When MoSe2 (phase not stated) is measured, the hole mass is 0.75 m_e (monolayer, spin-resolved, heavier of two spin-split valence bands). Within LDA, MoSe2 [P-6m2] (at 1 GPa) is found to have a hole mass (harmonic mean over directions) of 1.110 m_e.
Within r2SCAN+rVV10, CdZn2BeS4 [I-42m, #121] is found to have a density of 4.13 g/cm³, an energy above competing phases of 16 meV/atom and a cohesive energy of 3.59 eV/atom.
Measurements on LaCo2B2 (I4/mmm) find a band gap of 0 eV (metallic, no gap). LaCo2B2 [I4/mmm, #139] was studied in GGA-PBEsol, where its theoretical band gap equals 0.00 eV.
BaCu3Zn2 [Cmcm, #63] was studied in r²SCAN, where its interband ε2 (3 eV) equals 7.8 and its interband ε2 (5 eV) equals 4.0.
Na3Ga3Sb4O12 [I-43d, #220] was studied in r²SCAN, where its formation energy equals -1.74 eV/atom.
ordered Cs0.5K1.5CdSn [Pm, #6] was studied in r²SCAN, where its mean Bader charge (Cs) equals 0.64 e, its mean Bader charge (K) equals 0.74 e, its mean Bader charge (Cd) equals -0.30 e and its mean Bader charge (Sn) equals -1.13 e.
Na5PS4F2 [Amm2] was studied in HSE06, where its theoretical least direct gap equals 3.77 eV and its theoretical band gap with spin-orbit coupling equals 3.68 eV.
SrYPt2As2 [P63/mmc, #194] was studied in r²SCAN, where its reflectance (450 nm) equals 29 %, its reflectance (550 nm) equals 42 %, its reflectance (633 nm) equals 46 % and its reflectance (650 nm) equals 47 %.
Within r2SCAN+rVV10, a cubic SrMg (110)/tetragonal CuAl2 (110) junction is found to have a work of separation of 1.77 J/m², a shortest distance across of 2.62 Å and a contact potential of -1.58 eV.
Within optB88-vdW, Hf2Ge [I4/mcm, #140] (+4.5% uniaxial strain along [100]) (remark: doubtful) is found to have a density of states within about 0.2 eV of the Fermi level of 0.372 states/eV per atom.
Within r²SCAN, AgAuZn2 [P4/mmm, #123] is found to have a density of 11.63 g/cm³, an energy above competing phases of 19 meV/atom, a cohesive energy of 2.45 eV/atom and a states at Fermi level of 0.23 per eV per atom.
Within r²SCAN, ordered Hf0.25Zr0.75O2 [I-42m, #121] is found to have a largest longitudinal e of 0.72 C/m², a size of hydrostatic d of 0.0 pC/N, a largest longitudinal g of 27.3 mV m/N, a largest thickness coupling k2 of 0.4 % and a largest clamped film e31f of 1.55 C/m².
LaY2MgAu4 [R-3m, #166] was studied in r²SCAN, where its field gradient Vzz (La) equals -5.12 ×10²¹ V/m², its field gradient's asymmetry (La) equals 0.00, its quadrupole coupling size (La) equals 25.5 MHz, its highest NQR line (La) equals 5.47 MHz, its field gradient Vzz (Y) equals 8.60 ×10²¹ V/m² and its field gradient's asymmetry (Y) equals 0.00.
amorphous Zr58Ti26Si11Hf5 oxide was studied in r2SCAN with HSE06's shift (remark: a learned potential made the glass), where its theoretical Tauc gap equals 4.460 eV and its refractive index at 633 nm equals 2.158.
Within GGA-PBEsol, SrHfPd2 [P4/mmm] is found to have a density of states within about 0.2 eV of the Fermi level of 0.599 states/eV per atom and a mean Fermi velocity of 4.656 10⁵ m/s.
Zr4O5N2 [P1, #1] was studied in r²SCAN, where its volume equals 12.2 Å³/atom.
Within r²SCAN, TbMn6Ge6 [P6/mmm, #191] (remark: 4f moments left out) is found to have a log moment slope with log volume of 1.03 and a hydrostatic bulk modulus of 131 GPa.
Ni2AlSi [P63/mmc, #194] was studied in r²SCAN, where its states at the Fermi level equals 0.27 per eV per atom.
LiInI2 [Pnma] was studied in r2SCAN+rVV10, where its quadrupole coupling size (In) equals 62.1 MHz and its highest NQR line (In) equals 10.3 MHz.
Y3Co2Si7 [Cmmm] was studied in r²SCAN, where its volume equals 16.5 Å³/atom.
Experiment gives Ga0.5Al0.5As (alloy, F-43m) a thermal conductivity of 11 W/(m K) (alloy). CuPt-ordered Ga0.5Al0.5As was studied in HSE06, where its lattice thermal conductivity along a at 300 K by the Boltzmann equation in HSE06 equals 46.44 W/(m K), its lattice thermal conductivity along b at 300 K by the Boltzmann equation in HSE06 equals 46.44 W/(m K), its lattice thermal conductivity along c at 300 K by the Boltzmann equation in HSE06 equals 39.24 W/(m K), its free path beyond which half of the heat is carried at 300 K by the Boltzmann equation in HSE06 equals 211.6 nm, its mean lattice thermal conductivity with one isotope of each element at 300 K by the Boltzmann equation in HSE06 equals 44.87 W/(m K) and its share of the heat-carrying phonons' scattering that is by four-phonon collisions at 300 K by the Boltzmann equation in HSE06 equals 9.8 %.
Within HSE06 + SOC, hole transport in AgTaWO6 [R3, #146] is found to have a highest power factor over relaxation time (300 K) of 29 ×10¹⁰ W/(m K² s), a highest power factor over relaxation time (600 K) of 33 ×10¹⁰ W/(m K² s) and a highest power factor over relaxation time (900 K) of 31 ×10¹⁰ W/(m K² s).
the (21-32) LaNi2Rh3 surface [P6/mmm, #191] (no spin) was studied in r²SCAN, where its work function equals 3.98 eV.
Experiment gives BiFeO3 (rhombohedral 3m perovskite, R3c) a refractive index of 2.836 (film, 47 nm, at 800 nm, in the basal plane, spectroscopic ellipsometry). BiFeO3 [C2/c] was studied in r2SCAN+U shifted to the HSE06 gap, where its refractive index at 589 nm (along b) equals 2.56, its refractive index at 589 nm (at 30° from a) equals 2.59 and its refractive index at 589 nm (at 49° from c) equals 2.65.
Within r²SCAN, Al substituting for Ti in Ag2Cu2TiS4 [I-42m] (1 in 4) is found to have a substitution energy of 2.63 eV.
Within r²SCAN, La4NiGa12 [Im-3m] is found to have a nearest neighbours (Ni–Ga) of 2.58 Å, a nearest neighbours (Ga–Ga) of 2.89 Å and a nearest neighbours (La–Ga) of 3.13 Å.
CuGa2O4 [P4122, #91] was studied in r2SCAN+U, where its nearest neighbours (Ga–O) equals 1.84 Å and its nearest neighbours (Cu–O) equals 1.97 Å.
Within r2SCAN+rVV10, the (10-11) alpha-NaFeO2-type KBiSe2 surface (top layer half a layer of Bi, then Se) is found to have a surface energy of 0.46 J/m2.
CdIn2SiAs2P2 [Fmm2, #42] was studied in PET-OMAD-S (machine-learned potential), where its bulk modulus equals 65 GPa.
CsCu2Br2Cl [Cmcm, #63] was studied in r2SCAN+rVV10, where its electron density of states mass equals 0.38 m_e, its effective density of conduction states at 300 K equals 5.8e+18 per cm³, its distance to the next conduction band equals 1.71 eV, its hole mass equals 5.0 m_e, its hole density of states mass equals 4.2 m_e and its effective density of valence states at 300 K equals 2.2e+20 per cm³.
Within GW (G0W0@r2SCAN), Sr2NiMoO6 [Fm-3m, #225] is found to have a theoretical least direct gap of 2.60 eV, a quasiparticle weight at valence top of 0.64 and a quasiparticle weight at conduction bottom of 0.74.
B2Al3N3P2 [R3m, #160] was studied in r²SCAN (remark: without LO-TO splitting), where its highest zone-center phonon equals 935 cm-1.